First-principles data

C4H12F4O2S2Sn2 in P-1, at 4.5 GPa
functional: r2SCAN+D3(BJ)
remark: without LO-TO splitting
highest zone-center phonon frequency: 3231 cm⁻¹

SiC in F-43m, V migration by the interstitial mechanism, 3C, charge +2, unpaired electrons: 3
functional: HSE06
remark: If the spin changes on the way, to 1 unpaired electrons, the barrier in r2SCAN could be as low as 2.49 eV; If the spin changes on the way, to 1 unpaired electrons, the barrier in HSE06 could be as low as 2.58 eV
migration barrier (in all three dimensions): 2.88 eV

intermetallic Ta5Cr4 in I4/mmm, biaxial ε∥ = -3%, (110) plane
functional: SevenNet-l3i5 (machine-learned potential)
volume: 15.1 Å³ per atom

Ba2SrIn2As4 (barium strontium indium arsenide) in C2/m, at T = 600 K
functional: r2SCAN+rVV10
cubic forces at classical thermal displacements percent of harmonic: 29
four phonon percent of heat carrying phonons scattering: 11
tunnelling percent of conductivity: 17

intermetallic LuAu2 in I4/mmm
functional: r2SCAN+D3
formation energy: -0.92 eV per atom

ordered PtSe0.5S1.5 in C2/m, at T = 300 K
functional: r2SCAN+rVV10
frequency below which heat is carried (50%): 70 cm-1
frequency below which heat is carried (90%): 119 cm-1

Nb3VO8 (niobium vanadium oxide) in Cm
functional: r2SCAN+U
plasma frequency: 1.80 eV
rms Fermi velocity: 3.34 ×10⁵ m/s
resistivity times mean free path: 57.2 ×10⁻¹⁶ Ω m²
lowest plasma frequency: 0.38 eV
highest plasma frequency: 2.72 eV
resistivity times mean free path along best axis: 25.7 ×10⁻¹⁶ Ω m²

CaCrRuP2 (calcium chromium ruthenium phosphide) in I-4m2
functional: r2SCAN
field gradient Vzz (P): 5.71 ×10²¹ V/m²
field gradient's asymmetry (P): 0.47

wurtzite BP, uniaxial strain ∥ [0001]: -1.2%
functional: r2SCAN
lowest optical phonon at the zone centre (negative if imaginary): 220.7 cm⁻¹
mean electronic relative permittivity: 8.661
long-wavelength refractive index (mean over directions): 2.943
birefringence (extraordinary less ordinary index): 0.063
lab value: unstrained BP (F-43m): refractive index 3 (at 632.8 nm, 298 K, Brewster angle); unstrained BP (zinc-blende, F-43m): electronic permittivity 8.2

Zr2FeGe2 (zirconium iron germanide) in P4/mbm
functional: r2SCAN + spin-orbit coupling
orbital moments (spins along c, Fe): 0.059 μB

AmS2O9 in P-1
functional: r2SCAN
volume: 13.9 Å³ per atom

intermetallic CaMg3In2 in C2/m
functional: r2SCAN
mean Bader charge (Ca): 1.34 e
mean Bader charge (Mg): 1.20 e
mean Bader charge (In): -2.47 e

intermetallic VWCo6 in P-6m2
functional: r2SCAN
states at the Fermi level per eV per atom of its element (V 3d): 0.14
states at the Fermi level per eV per atom of its element (W 5d): 0.10
states at the Fermi level per eV per atom of its element (Co 3d): 0.27

Li4CaB10O16(OH)4 in Pnc2, lithium-on-calcium antisite defect, growth conditions giving the lowest defect formation energy
functional: r2SCAN with HSE06 band edges
remark: further charges may be stable
formation energy with Fermi level in mid gap: -0.13 eV

intermetallic Sc3TiPd4 in I4/mmm
functional: r2SCAN
bulk modulus: 127 GPa

intermetallic Mn2TaAl in P4/mmm
functional: r2SCAN
permittivity at 633 nm (ε1): 3.3
permittivity at 633 nm (ε2): 19

BiAuO2 in C2/m
functional: r2SCAN shifted to the HSE06 gap + spin-orbit coupling
calculated onset above band gap: 0.69 eV
onset of direct absorption at 10 per μm: 3.12 eV
direct absorption at 589 nm: 0.00 per μm
efficiency of an ideal solar cell 0.5 μm thick by direct absorption: 10.4 %

Sn2ZnO3 (tin zinc oxide) in P2_1/m
functional: vdW-DF-C09
calculated band gap: 0.75 eV

Gd(CN2)Cl in P21/m, 155Gd Mössbauer spectrum
functional: r2SCAN
isomer shift against a source in SmPd3 (Gd): 0.60 mm/s
quadrupole coupling (Gd): -6.22 mm/s
field gradient Vzz (Gd): -14.1 ×10²¹ V/m²
field gradient's asymmetry (Gd): 0.30

Ba2Mn3CuGe4 (barium manganese copper germanide) in P4/nmm
functional: r2SCAN
volume: 21.5 Å³ per atom

cubic TiH2
functional: r2SCAN
reflectance (450 nm): 49 %
reflectance (550 nm): 52 %
reflectance (633 nm): 55 %
reflectance (650 nm): 56 %

fcc Cu(100) deposited on rhombohedral MoB2(10-11)
functional: r2SCAN+rVV10
work of separation: 4.08 J/m²
shortest distance across: 2.00 Å
contact potential: -0.498 eV

SnGe4Si7 in P3m1, biaxial ε∥ = +3%, (0001) plane
functional: PBEsol
energy relative to the unstrained cell: 19.98 meV/atom
mean in-plane stress, positive in tension: 4.617 GPa

Y2FeCuC (yttrium iron copper carbide) in P4/mmm
functional: r2SCAN
absorption of a small sphere in water (400 to 700 nm): 17 μm²/μm³
absorption of a small sphere in water (700 to 1350 nm): 8.8 μm²/μm³

Mg3BN3 in P4/mmm, biaxial ε∥ = +2%, (001) plane
functional: MACE-MPA-0 (machine-learned potential)
volume: 11.2 Å³ per atom
lab value: unstrained Mg3BN3 (P63/mmc): volume 12.46 Å³/atom (diffraction)

O1-NiO2 in P-3m1, [1-100]–[0001] shear strain: +1.2%
functional: MACE-MPA-0+D3(BJ) (machine-learned potential)
remark: doubtful: it relaxed to a cell whose proportions differ from the given one's by over 8%; without LO-TO splitting
highest zone-center phonon frequency: 611 cm⁻¹

RbAlF4 (rubidium aluminum fluoride) in P4/mbm, negative charge carriers (e⁻)
functional: HSE06 + spin-orbit coupling
Seebeck coefficient at 900 K (doping 1e+18 per cm³): -546 μV/K
Seebeck coefficient at 900 K (doping 1e+19 per cm³): -349 μV/K
Seebeck coefficient at 900 K (doping 1e+20 per cm³): -164 μV/K

ordered In0.5Al0.5As in P3m1, biaxial ε∥ = -2%, (11-20) plane
functional: r2SCAN
energy relative to the unstrained cell: 8.464 meV/atom
mean in-plane stress, positive in tension: -2.666 GPa

MgGaF5 (magnesium gallium fluoride) in Immm
functional: r2SCAN
mean Bader basin volume (Mg): 5.2 Å³
mean Bader basin volume (Ga): 6.2 Å³
mean Bader basin volume (F): 14.9 Å³

intermetallic FeNiPt in Amm2
functional: r2SCAN
magnetisation: 1.31 T
spin polarisation at Fermi level: -53 %

BiGa2Se4 (bismuth gallium selenide) in P4/nnc
functional: HSE06
calculated band gap: 2.81 eV

Mn22SnB6 in Fm-3m, double counting: fixed, bands: r2scan, kelvin: 600
functional: r2SCAN+DMFT at 600 K with a fixed double counting
magnetic ions' share of the states at the poorer edge of the gap by DMFT, taken as 0 if there is no gap or a wide band sets it: 0.00 %